{"compound": "RhCu3F8", "space_group": "No. 21", "method": "HSE06", "calculated Eg (one spin channel) [eV]": 4.30}
{"compound": "Pt7ScCa2Ge3", "space_group": "No. 119", "method": "r2SCAN", "mean Bader charge on calcium atoms [e]": 1.46, "mean Bader charge on scandium atoms [e]": 1.74, "mean Bader charge on platinum atoms [e]": -0.81, "mean Bader charge on germanium atoms [e]": 0.35}
{"compound": "PdNb2S6", "space_group": "No. 12", "system": "p-type conduction", "method": "HSE06+SOC", "thermoelectric power (TEP) at room temperature with doping of 1e+18 per cubic centimetre [uV/K]": -20, "thermoelectric power (TEP) at room temperature with doping of 1e+19 per cubic centimetre [uV/K]": 8, "thermoelectric power (TEP) at room temperature with doping of 1e+20 per cubic centimetre [uV/K]": 91, "thermoelectric power (TEP) at room temperature with doping of 1e+21 per cubic centimetre [uV/K]": 13}
{"compound": "Ni4La3P4", "space_group": "No. 71", "method": "r2SCAN", "remark": "metallic, and in good metals electrons carry most of the heat", "bulk/shear modulus ratio": 1.70, "longitudinal speed of sound [km s⁻¹]": 5.62, "transverse wave speed cT [km s⁻¹]": 3.22, "average sound speed v_avg [km s⁻¹]": 3.58, "TD [K]": 412, "κ_min [W/mK]": 1.0}
{"compound": "K3SnSe3", "space_group": "P21/c", "method": "r2SCAN+rVV10", "zz component of the Sn electric-field-gradient tensor in its principal axis system [×10²¹ V/m²]": -5.28, "ηQ(Sn)": 0.17}
{"compound": "Pb3CdTe4", "space_group": "No. 25", "method": "v2-sregTM", "calculated Eg^dir [eV]": 0.898}
{"compound": "P2WO6", "space_group": "No. 12", "method": "HSE06", "calculated Eg^dir [eV]": 3.122}
{"compound": "iron orthoniobate (FeNbO4)", "space_group": "No. 65", "method": "HSE06", "remark": "not the ground state; without LO-TO splitting", "highest phonon wavenumber at q = 0 (without LO–TO splitting) [cm⁻¹]": 815, "measured": "FeNbO4 (monoclinic, ordered wolframite type, P2/c): highest zone-centre phonon 818 cm⁻¹ (powder, Raman)"}
{"compound": "Bi2S2Se", "space_group": "R-3m", "method": "TASK", "remark": "doubtful", "harmonic mean of the directional hole effective masses [m₀]": 1.453}
{"compound": "GdNi2Al5", "space_group": "Immm", "method": "MACE-MPA-0 (machine-learned potential)", "formation energy per atom [eV/atom]": -0.58}
{"compound": "Fm-3m Pd(111) on P-3m1 Ba5Ta4O15(0001), fit 2", "method": "r2SCAN+rVV10", "remark": "this method failed a lab check: work of separation", "work per unit area to separate the interface into two free surfaces [J/m^2]": 0.749}
{"compound": "Ba2MgB6O12", "space_group": "R-3", "system": "La on Ba's site", "method": "r2SCAN with HSE06 band edges", "transition level (+/-) above Ev [eV]": 5.45, "transition level (+/-) below Ec [eV]": 1.75, "transition level (-/3-) above Ev [eV]": 6.20, "transition level (-/3-) below Ec [eV]": 1.00}